Ca5 O6 V1 (space group #12), [010] axis strained uniaxially by +2% by HSE06 hybrid DFT (remark: not the ground state; without LO-TO splitting) => ω_max(Γ) 490 cm-1
Cd1 Ni6 Ti1 (space group #123) by DFT (PBEsol) (remark: without LO-TO splitting) => ω_max(Γ) 283 cm-1
Ga1 Sb3 Zr2 (space group #115) by HSE06 hybrid DFT (remark: without LO-TO splitting) => ω_max(Γ) 205 cm-1
Be5 Pt1 (space group #216) by r2SCAN meta-GGA (remark: without LO-TO splitting) => ω_max(Γ) 888 cm-1
CsCl-type LaIn (space group #221) by r2SCAN meta-GGA (remark: without LO-TO splitting) => ω_max(Γ) 99 cm-1
Cs1 I6 La1 Tl2 (space group #146), using the RbLaTl₂I₆ cell parameters by r2SCAN meta-GGA (remark: without LO-TO splitting) => ω_max(Γ) 128 cm-1
Ca2 Mo1 O5 (space group #5), P = 6 GPa by PET-OMAD-S (machine-learned potential) (remark: without LO-TO splitting) => ω_max(Γ) 806 cm-1
Al4 Ru5 W1 (space group #123) by PET-OMat-S (machine-learned potential) (remark: without LO-TO splitting) => ω_max(Γ) 327 cm-1
Cs2Cd2SPo2 (space group C2/m), +3% uniaxial strain along [001] by DFT (PBEsol) (remark: without LO-TO splitting) => ω_max(Γ) 313 cm-1
O21 Si6 Sr7 Zr1 (space group #148) by r2SCAN meta-GGA (remark: has imaginary modes; without LO-TO splitting) => ω_max(Γ) 1058 cm-1
Au3 Si2 Y1 (space group #191) by HSE06 hybrid DFT (remark: without LO-TO splitting) => ω_max(Γ) 311 cm-1
Cd3SnSe4 (space group I-42m), +2% uniaxial strain along [100] by r2SCAN meta-GGA (remark: without LO-TO splitting) => ω_max(Γ) 174 cm-1
BeI2 (space group I41/acd) by r2SCAN+rVV10 (remark: without LO-TO splitting) => ω_max(Γ) 498 cm-1
Al1 Ca1 Ga1 In2 (space group #119) by DFT (PBEsol) (remark: without LO-TO splitting) => ω_max(Γ) 234 cm-1
In2SnGeSe4 (space group P2/m) by PET-OMat-S (machine-learned potential) (remark: without LO-TO splitting) => ω_max(Γ) 139 cm-1
BaGeSi3O9 (space group P-6c2) by r2SCAN meta-GGA (remark: without LO-TO splitting) => ω_max(Γ) 1149 cm-1
Na2MgPb (space group P63/mmc) by r2SCAN meta-GGA (remark: without LO-TO splitting) => ω_max(Γ) 225 cm-1
RbLi(BH4)2 (space group Cmc21) by r2SCAN meta-GGA (remark: has imaginary modes; without LO-TO splitting) => ω_max(Γ) 2457 cm-1
tantalum monoarsenide (TaAs) (space group #109) by HSE12s (remark: without LO-TO splitting) => ω_max(Γ) 265 cm-1 [measured: highest zone-centre phonon 260.9 cm⁻¹ (non-centrosymmetric body-centred tetragonal, single crystal, 300 K, polarized Raman scattering)]
Mg2 S1 Se3 Zn2 (space group #156) by DFT (PBEsol) (remark: without LO-TO splitting) => ω_max(Γ) 367 cm-1
orthorhombic platinum monosilicide by MACE-MPA-0 (machine-learned potential) (remark: without LO-TO splitting) => ω_max(Γ) 372 cm-1
Bi1 Ca2 Nb1 O6 (space group #36) by r2SCAN meta-GGA (remark: without LO-TO splitting) => ω_max(Γ) 843 cm-1
tantalum(III) nitride (TaN) (space group #109) by r2SCAN meta-GGA (remark: without LO-TO splitting) => ω_max(Γ) 602 cm-1
fayalite (iron(II) orthosilicate) by r2SCAN+U (remark: without LO-TO splitting) => ω_max(Γ) 947 cm-1 [measured: highest zone-centre phonon 947 cm⁻¹ (293 K, polarized Raman spectroscopy)]
Co2 O7 Pd2 (space group #227) by r2SCAN+U (remark: without LO-TO splitting) => ω_max(Γ) 752 cm-1
antimony sulfide bromide (SbSBr) (space group #62) by r2SCAN+rVV10 (remark: without LO-TO splitting) => ω_max(Γ) 326 cm-1
Al2 Se1 Te3 Tl2 (space group #156) by vdW-DF (remark: without LO-TO splitting) => ω_max(Γ) 322 cm-1
ordered Sc₀.₈₇₅Ga₀.₁₂₅N (space group #139) by SevenNet-l3i5+D3(BJ) (machine-learned potential) (remark: without LO-TO splitting) => ω_max(Γ) 644 cm-1
gallium monosulfide (GaS) (space group #166) by r2SCAN+rVV10 (remark: without LO-TO splitting) => ω_max(Γ) 366 cm-1 [measured: GaS (3R rhombohedral R-3m): highest zone-centre phonon 362 cm⁻¹ (film, Raman)]
Cd1 Cu2 S2 Si1 Te2 (space group #5) by DFT-LDA (remark: without LO-TO splitting) => ω_max(Γ) 469 cm-1
Ag3 Zn1 (space group #139) by PET-OMat-S (machine-learned potential) (remark: without LO-TO splitting) => ω_max(Γ) 156 cm-1
PdAuNiSn2 (space group P3m1), +1% biaxial strain in the (10-10) plane by r2SCAN meta-GGA (remark: without LO-TO splitting) => ω_max(Γ) 207 cm-1